Calculated properties

Boltzmann equation in PET-MAD, on a structure that the potential relaxed and DFT didn't predicts that CdGe₈Se₂ (P-3m1, no. 164) (temperature: 300) has a mean width of the phonons, as a share of their frequency, at 300 K by the Boltzmann equation in a learned potential of 2.10 %, a share of the lattice thermal conductivity that is tunnelling between modes at 300 K by the Boltzmann equation in a learned potential of 3.04 %, a share of the heat-carrying phonons' scattering that is by four-phonon collisions at 300 K by the Boltzmann equation in a learned potential of 12.8 % and a free path beyond which half of the heat is carried at 300 K by the Boltzmann equation in a learned potential of 34.5 nm.
r2SCAN with HSE06 band edges gives the NiAl–InP(110) interface (remark: this method failed a lab check: a barrier's change between two contacts on one III–V crystal; this method failed a lab check: a barrier's change between two nitrides or other such compounds on Si or Ge) an electron barrier of 0.20 eV and a hole barrier of 1.14 eV.
r2SCAN gives SnBeAg₂S₄ (I-42m, no. 121) an isochoric specific heat at 298 K of 0.375 J/(g K).
PET-OMat-S (machine-learned potential) gives TiV3Mn8 (P-4m2) a bulk modulus of 201 GPa.
r2SCAN+rVV10 predicts that the (0001) surface of YGd₂O₃BrF₂ (P-3m1, no. 164) has a surface energy of 0.15 J/m2.
r2SCAN+rVV10 gives C₁₂H₁₆Cl₂CuN₄O₈ (P-1, no. 2) a calculated band gap of 1.84 eV.
r2SCAN with HSE06 band edges gives N on Te's site in Li8N2Te (I41md) a zero phonon line (electron capture at charge 0) of 2.60 eV, a relaxation energy (electron capture at charge 0) of 1.03 eV, an emission peak if radiative (electron capture at charge 0) of 1.57 eV and an emission width at 300 K (electron capture at charge 0) of 0.59 eV.
r2SCAN with HSE06 band edges predicts that a substitutional N impurity at the O site (NO) in BaNaP₃O₉ (P2₁2₁2₁, no. 19) (4a site at (0.08, 0.4, 0.78)) has a unpaired electrons (charge 0) of 1 and a unpaired electrons (charge -1) of 0.00.
HSE06+SOC predicts that holes in CaSiF6 (Fm-3m) (remark: The holes are so heavy that they may hop rather than move in bands, which the calculation assumes) has a Seebeck coefficient at 600 K (doping 1e+18 per cm³) of 890 μV/K, a Seebeck coefficient at 600 K (doping 1e+19 per cm³) of 692 μV/K, a Seebeck coefficient at 600 K (doping 1e+20 per cm³) of 493 μV/K and a Seebeck coefficient at 600 K (doping 1e+21 per cm³) of 294 μV/K.
PET-OMat-S (machine-learned potential) predicts that GaNiAgSc (P-3m1, no. 164) has a shear modulus (Hill average) of 39.97 GPa, a Young's modulus (Hill average) of 105.9 GPa, an energy relative to the P63mc structure of 4.19 meV/atom, a Poisson's ratio (Hill average) of 0.325, a longitudinal speed of sound in a polycrystal of 4.713 km/s and a transverse speed of sound in a polycrystal of 2.399 km/s.
r2SCAN+rVV10 predicts that NdTe₂ (neodymium ditelluride) (P4/nmm, no. 129) has an interband ε2 (3 eV) of 9.4 and an interband ε2 (5 eV) of 12.
r2SCAN predicts that GaCoMnTi (Pmmm, no. 47) has a resistivity times mean free path along worst axis of 48.8 ×10⁻¹⁶ Ω m².
r2SCAN gives Au₃Ag₂La₂ (Cmcm, no. 63) an electrons per atom (filled shells, Au 5d) of 9.6 and a band centre from the Fermi level (filled shells, Au 5d) of -4.82 eV.
RPBE predicts that the (013) surface of Co₂Si (dicobalt silicide) (Pnma, no. 62) (slab: large) has an adsorption energy of O by RPBE of -0.305 eV.
r2SCAN+rVV10 gives NiBa₂As₂ (C2/m, no. 12) an interband ε2 (3 eV) of 6.6 and an interband ε2 (5 eV) of 7.2.
HSE06 gives kuksite (Pb₃Zn₃TeO₁₄P₂) a volume of 14.0 Å³/atom. Experimentally, it has a volume of 13.74 Å³/atom (293 K, diffraction).
HSE06 predicts that NiFeSi2O6 (C2/c) has a calculated band gap of 3.86 eV.
r2SCAN predicts that the 151Eu Mössbauer spectrum of EuMn(CO3)2 (R-3) has an isomer shift against EuF3 (Eu) of -14.2 mm/s, a quadrupole coupling (Eu) of -8.43 mm/s, a field gradient Vzz (Eu) of -6.71 ×10²¹ V/m² and a field gradient's asymmetry (Eu) of 0.00.
r2SCAN gives Ba4Sr3 (I4/mmm) a plasma frequency of 1.56 eV, a rms Fermi velocity of 3.12 ×10⁵ m/s, a resistivity times mean free path of 68.9 ×10⁻¹⁶ Ω m², a lowest plasma frequency of 1.43 eV, a highest plasma frequency of 1.80 eV and a resistivity times mean free path along best axis of 55.4 ×10⁻¹⁶ Ω m².
r2SCAN gives Ni12InSb3 (P4/mmm) a states at the Fermi level per eV per atom of its element (Ni 3d) of 0.56, a states at the Fermi level per eV per atom of its element (In 5s) of 0.011, a states at the Fermi level per eV per atom of its element (In 5p) of 0.12, a states at the Fermi level per eV per atom of its element (Sb 5s) of 0.012 and a states at the Fermi level per eV per atom of its element (Sb 5p) of 0.38.
r2SCAN predicts that InZnHf (P6₃/mmc, no. 194) has a nearest neighbours (Zn–In) of 2.63 Å and a nearest neighbours (Hf–Zn) of 3.07 Å.
r2SCAN+rVV10 predicts that Ni₂Y₅Te₂ (Cmcm, no. 63) has a states at the Fermi level of 0.81 per eV per atom.
r2SCAN+U predicts that Co3O2(BO3) (Pbam) has an energy of formation of -1.66 eV/atom.
r2SCAN predicts that EuBa₂O₄ (I4/mmm, no. 139) has a field gradient Vzz (Ba) of -9.24 ×10²¹ V/m², a field gradient's asymmetry (Ba) of 0.00, a quadrupole coupling size (Ba) of 52.7 MHz and a highest NQR line (Ba) of 26.4 MHz.